Experimentally, MoP (P-6m2) has a Sommerfeld coefficient of 2.38 mJ/(mol K²) (from the heat capacity, on a single crystal). When MoP (I4_1md, No. 109) is calculated with PBEsol with the coupling to phonons, the Sommerfeld coefficient γ is 5.05 mJ/(mol K²).

Experimentally, B2Zr (P6/mmm) has a Sommerfeld coefficient of 0.93 mJ/(mol K²). When AlB2-type B2Zr (P6/mmm, No. 191) is calculated with PBEsol with the coupling to phonons, the Sommerfeld coefficient γ is 0.73 mJ/(mol K²).

Experimentally, Nb3Sn (Pm-3n) has a Sommerfeld coefficient of 54.8 mJ/(mol K²) (A15). When A15 Nb3Sn (Pm-3n, No. 223) is calculated with PBEsol with the coupling to phonons, the Sommerfeld coefficient γ is 82.33 mJ/(mol K²).

In the lab, PdBi2 (β, I4/mmm) shows a Sommerfeld coefficient of 7.56 mJ/(mol K²) (single crystal, specific heat). We ran PBEsol with the coupling to phonons on PdBi2 (Pa-3) and found that its Sommerfeld coefficient γ is 3.87 mJ/(mol K²).

When C2GeTi3 (P63/mmc) is measured, the Sommerfeld coefficient is 6.42 mJ/(mol K²) (MAX phase, low-temperature heat capacity). We ran PBEsol with the coupling to phonons on 312 MAX phase C2GeTi3 and found that its Sommerfeld coefficient γ is 5.82 mJ/(mol K²).